Bi$_{3}$InBa$_{2}$ [Pnma]
functional: r²SCAN+rVV10
average partial charge on barium by Bader partitioning: 1.25 e
average partial charge on indium by Bader partitioning: 0.08 e
average partial charge on bismuth by Bader partitioning: -0.86 e

dirhodium trisulfide [Pbcn], (001)-oriented surface, a half layer of S termination above S and Rh
functional: r2SCAN
isotropic surface stress f (tensile positive): 1.3 N/m

M-type lutetium orthotantalate
functional: r2SCAN
main Raman peak position: 824 cm-1
area % of the strongest Raman peak: 33
scattering efficiency of the most intense Raman band: 300 ×10⁻⁹ per cm per sr
total Raman scattering efficiency: 900 ×10⁻⁹ per cm per sr
average electronic contribution to the dielectric constant: 4.40
measured: LuTaO4 (M'-type fergusonite, P2/a, P2/c): electronic permittivity 4.18 (ceramic, 300 K, infrared reflectivity fit)

CuFr$_{2}$Cl$_{5}$ [P4/mmm], +1.5% biaxial strain in the (001) plane
functional: r2SCAN
remark: doubtful: the k-mesh, or the interpolation on it, may be too coarse
net magnetic moment μ: 0.2 μ_B/atom

ZnSbF$_{7}$ [Imma]
functional: r2SCAN
rigidity modulus: 12.4 GPa
Young's modulus: 30.1 GPa
Poisson ratio: 0.21
ρ: 3.74 g/cc
bulk modulus under hydrostatic loading: 7.8 GPa
universal elastic anisotropy index: 7.2

Zr4InSiC2 [P-6m2]
functional: r2SCAN
calculated bandgap energy: 0.0 eV

MoWSe$_{2}$S$_{2}$ [P$\bar{6}$m2], substitutional Nb impurity at the Mo site ($\mathrm{Nb_{Mo}}$)
functional: HSE06
(0/−) acceptor level above the valence band: 0.09 eV
(0/−) acceptor level below the conduction band: 1.17 eV

Pt3S2Se2Te2 [P3m1], P substituting for S (site 2 of 2), 1 in 8
functional: r²SCAN+SOC
N(E) within ~0.4 eV of E$_{F}$: 0.262 states/eV per atom